DFT results

crystal  symmetry  case  method  remark  result  lab value
Ba2 Bi2 Mg1  Cmc2₁  at 300 K  r2SCAN+rVV10  -  median free path (heat carriers) 25 nm; median speed (heat carriers) 1.3 km/s; median lifetime (heat carriers) 18 ps  -
Bi1 O6 Sb1 Sr1  P312  -1.5% uniaxial strain along [11-20]  OFR2  -  energy relative to the unstrained cell 1.285 meV/atom; uniaxial stress, positive in tension -1.798 GPa  -
B4 Hf1 Ir3  P6₃/m  -  HSE06+SOC  -  undoped conductivity over relaxation time (300 K) 140 ×10¹⁸ per Ω m s; undoped conductivity over relaxation time (600 K) 140 ×10¹⁸ per Ω m s; undoped conductivity over relaxation time (900 K) 130 ×10¹⁸ per Ω m s  -
Fe6 In2 Pb3 Sn1  Imm2  -  r²SCAN  not the ground state  density 9.247 g/cm³; mean distance to the nearest neighbour 2.701 Å; lattice constant a 5.396 Å; lattice constant b 9.280 Å; lattice constant c 9.360 Å; mean distance from Sn to its 6 nearest neighbours 2.760 Å  -
zinc-blende GaAs  F-43m  N on As's site next to Sn on Ga's site  HSE  -  binding energy (positive if they attract) (N_As(0) + Sn_Ga(+1) → N_As–Sn_Ga(+1)) -0.04 eV; binding energy (positive if they attract) (N_As(0) + Sn_Ga(+1) + e⁻ → N_As–Sn_Ga(0)) 0.28 eV; binding energy (positive if they attract) (N_As(0) + Sn_Ga(+1) + 2 e⁻ → N_As–Sn_Ga(-1)) 0.50 eV  -
Cr1 Mn2 Ru1  P4/mmm  -  r²SCAN  -  mean Bader basin volume (Cr) 12.6 Å³; mean Bader basin volume (Mn) 11.9 Å³; mean Bader basin volume (Ru) 18.4 Å³  -
Ti3O  Cmmm  -  r²SCAN  -  field gradient Vzz (O) 0.79 ×10²¹ V/m²; field gradient's asymmetry (O) 0.99; quadrupole coupling size (O) 0.489 MHz; highest NQR line (O) 0.130 MHz  -
interstitial Cu at the Si₀.₅Ge₀.₅/Si(110) interface  -  1.19×10¹⁴ per cm²  HSE  the alloy is an ordered stand-in  segregation energy (from the interior of Si) 0.02 eV; segregation energy (from the interior of Si0.5Ge0.5) -0.14 eV; partition energy (inside Si0.5Ge0.5 less inside Si) 0.16 eV  -
L12 MgAg₃  -  -  r²SCAN  without LO-TO splitting  top optical phonon 218 cm-1  -
Ga1 S3 Sc1(10-10) slab  P6₁  -  r²SCAN  -  surface ionization energy 6.27 eV  -
KC₃O₅N₄H  P-1  -  r²SCAN  -  volume 12.4 Å³/atom  volume 12.18 Å³/atom (173 K, diffraction)
Al5 Au2 Ca1  Immm  -  r²SCAN  -  permittivity at 633 nm (ε1) 4.7; permittivity at 633 nm (ε2) 30  -
velikite (Cu₂HgSnS₄)  -  -  r²SCAN  -  lowest optical phonon at the zone centre (negative if imaginary) 44.51 cm⁻¹  -
F1 Hg1 In1  P4/nmm  -  r²SCAN  -  resistivity times mean free path along worst axis 125 ×10⁻¹⁶ Ω m²  -
ZrF₄·3H₂O  P-1  -  r2SCAN+rVV10  -  shear modulus 18.7 GPa; Young's modulus 48.4 GPa; Poisson ratio 0.30; density 2.94 g/cm³; hydrostatic bulk modulus 31.7 GPa; universal anisotropy index 2.9  density 2.792 g/cm³ (single crystal)
suanite (Mg₂B₂O₅)  -  -  r²SCAN  -  mean Bader charge (Mg) 1.77 e; mean Bader charge (B) 2.42 e; mean Bader charge (O) -1.68 e  -
Ag1 As1 Pd6  C2/m  -  r²SCAN  -  interband ε2 (0.5 eV) 80; interband ε2 (0.75 eV) 49; interband ε2 (1 eV) 38; interband ε2 (1.25 eV) 31; interband ε2 (1.5 eV) 24; interband ε2 (2 eV) 16  -
Cr5 S8 Zn1  I-4m2  -  r²SCAN  -  other spins edge below the valence band top 1.12 eV; other spins edge above the conduction band bottom 0.57 eV  -
Ge1 V5  P4₂/mmc  -  r2SCAN+rVV10  -  density 6.86 g/cm³; energy above competing phases -10 meV/atom; cohesive energy 5.07 eV/atom; states at Fermi level 1.12 per eV per atom  -
Co1 Mn1 O4  Pmc2₁  at 300 K  r2SCAN+U+rVV10  -  frequency below which heat is carried in 100 nm grains (50%) 183 cm-1; frequency below which heat is carried in 100 nm grains (90%) 333 cm-1  -
Ta4 W1  R-3m  -3% uniaxial strain along [11-20]  EAM (force field)  -  lowest optical phonon at the zone centre (negative if imaginary) 111.4 cm⁻¹  -
Fr2 I6 U1  Fm-3m  -  HSE  -  sizes of the largest moments within atomic spheres (U) 2.02 μB  -
rhombohedral Fe₂(SO₄)₃  -  -  r2SCAN+U  -  highest mode slope 3.4 cm-1/GPa; highest mode Gruneisen parameter 0.14; least Gruneisen parameter of modes from 50 cm-1 -1.0; bulk modulus 51 GPa  -
O6 Sr1 Ta2  P4/mmm  -  MN12-L  -  median energy of the optical transitions 7.424 eV  -
a-Si–Te–Se (29 at.% Si, 31 at.% Te and 40 at.% Se)  -  -  r2SCAN+rVV10  a learned potential made the glass  density 3.82 g/cm³  -
Ca2 O8 Pt3  R-3m  antisite Ca on the Pt sublattice, in equilibrium with the phases into which the crystal would decompose  r2SCAN with HSE06 band edges  further charges may be stable  formation energy with Fermi level in mid gap 1.54 eV  -
amorphous zirconium silicon oxide (Si/(Zr+Si) = 0.17)  -  -  r2SCAN+rVV10  a learned potential made the glass; this method failed its lab check; its conductivities tend to be low  Allen-Feldman thermal conductivity at 300 K 0.976 W/(m K); thermal diffusivity at 300 K 0.402 mm²/s  -
Ni3Pt13  Amm2  -  HSE  -  calculated band gap 0.00 eV  -
amorphous Si67B17Al16 oxide  -  -  r2SCAN+rVV10  a learned potential made the glass  density 2.222 g/cm³; Young's modulus 62.3 GPa; mean coordination of the cations 3.86; mean bond length 1.609 Å; formation energy -2.91 eV/atom  -
Co4 Fe1 Mn5  P4/mmm  -  GGA-PBEsol  -  bulk modulus 231 GPa  -
B1 C1 Cl3 O2  P6₃/mmc  -  r2SCAN+rVV10  -  density 1.71 g/cm³; cohesive energy 4.62 eV/atom  -
IrGa2  Pnma  -  r²SCAN  -  states at the Fermi level per eV per atom of its element (Ir 5d) 0.27; states at the Fermi level per eV per atom of its element (Ga 4s) 0.024; states at the Fermi level per eV per atom of its element (Ga 4p) 0.11  -